First-principles data

PET-MAD-S 1.6 (machine-learned potential) run on Y2ScInN4 [R-3m] finished: average volume per atom = 13.3 A^3/atom
DFT-r2SCAN run on SrLaCuFeO5 [Pmmm] finished: density ρ = 6.18 g/cc, decomposition energy (negative if stable) = 29 meV/atom, cohesive energy (E_coh) = 5.55 eV per atom
PET-OMAD-S (machine-learned potential) run on monoclinic AsGa6P5 [#8] finished: wavenumber of the lowest-lying optical phonon at the Brillouin zone centre (negative if imaginary) = 66.12 cm^-1
r²SCAN+rVV10 run on tetragonal F3RbTl2 [#139] finished: theoretical direct gap Eg^dir = 3.12 eV
r²SCAN+rVV10 run on trigonal GeHKSi(0001) slab [#156] (remark: may be polar) finished: E_surf = 0.56 J/m^2
DFT-HSE06 run on Na2CaSnS4 [I-42m] finished: theoretical electronic band gap = 3.21 eV
a learned potential, on a structure that the potential relaxed and DFT didn't run on tetragonal B2BeOs4W3 [#127] finished: volume after relaxation with a machine-learning interatomic potential instead of DFT = 12.18 A^3/atom, ΔEf with both energy and relaxation from an ML potential instead of DFT = -0.096 eV per atom, energy relative to competing phases from a machine-learning potential, on a geometry optimized with the potential but not with DFT = 111 meV/atom
DFT-r2SCAN run on tetragonal C3HfTi2 [#139] finished: formation energy per atom = -1.02 eV per atom
DFT-PBE run on tetragonal Na5Sb4Sn [#83] finished: average volume per atom = 26.4 A^3/atom
DFT-PBEsol run on tetragonal B2GaN2P [#119] (remark: without LO-TO splitting) finished: ω_max(Γ) = 927 cm^-1
DFT-PBEsol run on rhombohedral Ca2IP [#166], -2.4% biaxial strain in the (11-20) plane, other dimensions held finished: theoretical electronic band gap = 1.27 eV
mBJ run on tetragonal O6SnSr2Ti [#123] finished: theoretical Eg (direct) = 3.868 eV
DFT-HSE06 run on cubic Ba2O6PoSn [#225] finished: formation energy per atom = -1.99 eV per atom
DFT-PBE run on orthorhombic LaZn3 [#63] finished: density ρ = 6.77 g/cc
the learned potential PET-OMat (on structures that it relaxed and DFT didn't) run on tetragonal HSb2V4 [#139], ion: H, by: vacancy finished: Em for H vacancy migration (ML potential) = 1.17 eV
DFT-PBEsol run on rhombohedral ordered In0.5Ga0.5N [#160] finished: elastic tensor component C33 = 318.3 GPa, elastic tensor component C44 = 59.15 GPa, νH = 0.304, empirically predicted hardness HV = 10.58 GPa, speed of sound (longitudinal, polycrystalline) = 6.138 km/s, isotropic aggregate VS = 3.256 km/s
PET-OMAD-S (machine-learned potential) run on rock-salt HRb finished: average volume per atom = 26.1 A^3/atom [experimental value: volume 27.50 Å³/atom (diffraction)]
DFT-r2SCAN run on orthorhombic Hf2O8TiZr [#21], +1.5% biaxial strain in the (001) plane, other dimensions held finished: wavenumber of the lowest-lying optical phonon at the Brillouin zone centre (negative if imaginary) = 108.2 cm^-1
DFT-r2SCAN run on K3Sc(BO3)2 [P-3m1] finished: formation energy per atom = -2.67 eV per atom
DFT-PBEsol run on rock-salt BrNa [#225], -0.5% biaxial strain in the (110) plane finished: wavenumber of the lowest-lying optical phonon at the Brillouin zone centre (negative if imaginary) = 136.3 cm^-1
DD-RSH-CAM with spin-orbit coupling run on BiAlSe3 [Ama2] finished: theoretical electronic band gap = 1.86 eV
r²SCAN+rVV10 run on rhombohedral CrCuO2 [#166] finished: formation energy per atom = -1.79 eV per atom [experimental value: formation enthalpy -670.8 kJ/mol (delafossite 3R, powder, 298 K, third-law analysis of literature emf data with measured heat capacity)]
DFT-r2SCAN run on monoclinic AgCsF6K [#8] finished: density ρ = 4.17 g/cc, decomposition energy (negative if stable) = 18 meV/atom, cohesive energy (E_coh) = 3.08 eV per atom
DFT-r2SCAN run on GaNaO6Si2 clinopyroxene finished: density ρ = 3.89 g/cc, decomposition energy (negative if stable) = -20 meV/atom, cohesive energy (E_coh) = 5.72 eV per atom